Simulation summary

HSE06 predicts that B4C (Cm) has a theoretical band gap of 3.80 eV. In the lab, B4C (R-3m) shows a band gap of 2.09 eV (optical measurements).
HSE06 predicts that Na2LiTaS4 (P-42m) (uniaxial [100] strain of +2%) has a theoretical band gap of 4.19 eV.
HSE06 gives VReS4 (Pbcm) a theoretical band gap of 1.23 eV.
HSE06 gives Ga3AlP3As (Amm2) a theoretical band gap of 2.08 eV.
HSE06 predicts that 2H-cadmium iodide has a theoretical band gap of 3.28 eV. In experiments on it, the band gap is 3.48 eV (an indirect gap, at 77 K, by optical absorption, on a single crystal).
r2SCAN+rVV10 predicts that C24H30N4O6P2 (P-1) has a theoretical band gap of 3.20 eV.
r2SCAN predicts that MgPd9Zn2 (P4/mmm) has a theoretical band gap of 0.00 eV.
WC predicts that Ti2Au2C (R-3m) has a theoretical band gap of 0.00 eV.